First-principles data

According to r2SCAN meta-GGA, NiRuZnAl [Pmmm, orthorhombic] has a V/N of 12.5 Å³ per atom.

At the r2SCAN meta-GGA level, CuGeF4 [C2/c, monoclinic] shows a V/N of 13.5 Å³ per atom.

At the r2SCAN meta-GGA level, CoIr2Ge4 [C2/m] shows a V/N of 15.2 Å³ per atom.

According to DFT-LDA, SiH8 [I-4m2] (at 0.5 GPa) has a V/N of 7.7 Å³ per atom.

According to r2SCAN+rVV10, Ta2VTe2Se4 [P3m1, trigonal] has a V/N of 24.2 Å³ per atom.

At the r2SCAN meta-GGA level, MgZrO3 [Pnma] shows a V/N of 11.5 Å³ per atom.

At the vdW-DF level, Cd2Zn5Te7 [R3m, rhombohedral] shows a V/N of 33.9 Å³ per atom.

At the r2SCAN meta-GGA level, KAc2AlO5 [I4/mcm] shows a V/N of 16.0 Å³ per atom.

At the r2SCAN+rVV10 level, CsLiUSe3 [Cmcm, orthorhombic] shows a V/N of 29.9 Å³ per atom.

At the r2SCAN meta-GGA level, AlSe2 [P1] shows a V/N of 25.7 Å³ per atom.

According to r2SCAN meta-GGA, Ti7Mn2 [C2/m, monoclinic] has a V/N of 15.4 Å³ per atom.

According to GGA-PBEsol, BaSr2CaTe4 [Cmmm] has a V/N of 36.2 Å³ per atom.

According to HSE06 hybrid DFT, ScO2 [C2/m, monoclinic] (+2.4% biaxial strain in the (001) plane) has a V/N of 10.7 Å³ per atom.

According to PET-MAD-S 1.6 (machine-learned potential), Cd4SnSSe4 [R3m, rhombohedral] has a V/N of 23.2 Å³ per atom.

Experiment gives SrZrO3 (Pnma) a volume of 13.79 Å³/atom (diffraction). At the rigid-ion Morse (force field) level, SrZrO3 [R3c] shows a V/N of 14.1 Å³ per atom.

According to r2SCAN meta-GGA, MnRu3Ge6 [P-4c2, tetragonal] (no spin) has a V/N of 14.9 Å³ per atom.

In the lab, C16H16O6 (P-1) shows a volume of 9.77 Å³/atom (296 K, diffraction). At the r2SCAN+rVV10 level, C16H16O6 [P-1, triclinic] shows a V/N of 9.0 Å³ per atom.

At the AM05 level, Sr2LaNbO6 [I4/m, tetragonal] shows a V/N of 15.2 Å³ per atom.

According to r2SCAN meta-GGA, La8FeCu2 [C2/m, monoclinic] has a V/N of 31.2 Å³ per atom.

Measurements on unstrained MgAl2O4 (Fd-3m) find a volume of 9.42 Å³/atom (diffraction). At the rigid-ion Morse (force field) level, MgAl2O4 spinel [Fd-3m] (-4.5% uniaxial strain along [111]) shows a V/N of 9.2 Å³ per atom.

According to GGA-PBEsol, CeCoNiAs2 [P4/nmm, tetragonal] has a V/N of 15.6 Å³ per atom.

At the r2SCAN meta-GGA level, Ba8Rh2Pd [C2/m, monoclinic] shows a V/N of 46.8 Å³ per atom.

According to PET-OMAD-S (machine-learned potential), Ta3Nb2W [Cmmm] has a V/N of 17.3 Å³ per atom.

At the r2SCAN meta-GGA level, Ni10Co7Fe6Si7O40 [Pm, monoclinic] shows a V/N of 9.7 Å³ per atom.

According to GGA-PBEsol, VRhCoZn [I-4m2] (at 20 GPa) has a V/N of 11.4 Å³ per atom.

At the GGA-PBEsol level, ScTaO4 [I41/a] shows a V/N of 10.7 Å³ per atom.

At the r2SCAN meta-GGA level, La2Fe3Co [R-3m] shows a V/N of 17.7 Å³ per atom.

In experiments on K2TiF6 (P-3m1), the volume is 14.63 Å³/atom (diffraction). At the r2SCAN meta-GGA level, K2TiF6 [P6_3mc, hexagonal] shows a V/N of 14.9 Å³ per atom.

According to HSE06 hybrid DFT, Cd3Al2GaSb3Te3 [Cm, monoclinic] has a V/N of 32.0 Å³ per atom.

At the PET-OMat-S (machine-learned potential) level, ordered In0.375Al0.625As0.375Sb0.625 [R3m, rhombohedral] shows a V/N of 29.9 Å³ per atom.

At the r2SCAN meta-GGA level, La2YZnO [P4/mmm] shows a V/N of 23.9 Å³ per atom.

According to r2SCAN meta-GGA, VMn2Zn [P4/mmm, tetragonal] has a V/N of 14.1 Å³ per atom.